Computed values

Compound; Space group; System; Method; Result; experiment
C15 HfMo2; -; -; OFR2; volume 17.6 Å³ per atom; volume = 17.90 Å³/atom (diffraction)
Mg2Ru5AlP2; P4/mbm, No. 127; -; r2SCAN; "colour CIELAB (L*) 71; colour CIELAB (a*) -4; colour CIELAB (b*) 5; colour CIELAB (C*) 6"; -
Y2NiSn4; Amm2, No. 38; -; r2SCAN; "colour CIELAB (L*) 78; colour CIELAB (a*) 1; colour CIELAB (b*) 3; colour CIELAB (C*) 3"; -
Ba4Zn; I4/mmm, No. 139; -; r2SCAN; resistivity times mean free path along worst axis 68.0 ×10⁻¹⁶ Ω m²; -
Mg3Ru2; P4_132, No. 213; -; r2SCAN; "electron phonon coupling lambda 0.26; three lowest branches share of lambda 5 %; superconducting temperature 0.00 K; superconducting temperature anisotropic 0.00 K; Sommerfeld coefficient with phonon enhancement 5.8 mJ/(K² mol of formula units); states of both spins at Fermi level 0.39 per eV per atom"; -
Ni3Fe5AlCr3O15N; Cm; -; r2SCAN; "largest atomic moment 3.77 μB; lead of parallel spins over the best other order -232.4 meV per magnetic atom"; -
PtAg8; I4/mmm; -; r2SCAN; states at Fermi level with spin-orbit coupling 0.25 per eV per atom; -
NbCuNi6; Cmmm, No. 65; -2% biaxial strain in the (001) plane; r2SCAN; lowest optical phonon at the zone centre (negative if imaginary) 102.2 cm⁻¹; -
ordered Cs1.5Rb0.5ZnGe; Pm, No. 6; -; HSE06; calculated band gap 0.84 eV; -
ZrTa2C; C2/m, No. 12; -; PBEsol; "lattice constant a 4.780 Å; lattice constant b 8.698 Å; lattice constant c 3.059 Å; density 12.15 g/cm³; mean distance to the nearest neighbour 2.197 Å; mean distance from C to its 6 nearest neighbours 2.218 Å"; -
LaAgIn2; R3m, No. 160; -; optB88-vdW; formation energy -0.36 eV per atom; -
ScZrCu2; P4/mmm; -; r2SCAN; "absorption of a small sphere in water (400 to 700 nm) 23 μm²/μm³; absorption of a small sphere in water (700 to 1350 nm) 6.9 μm²/μm³"; -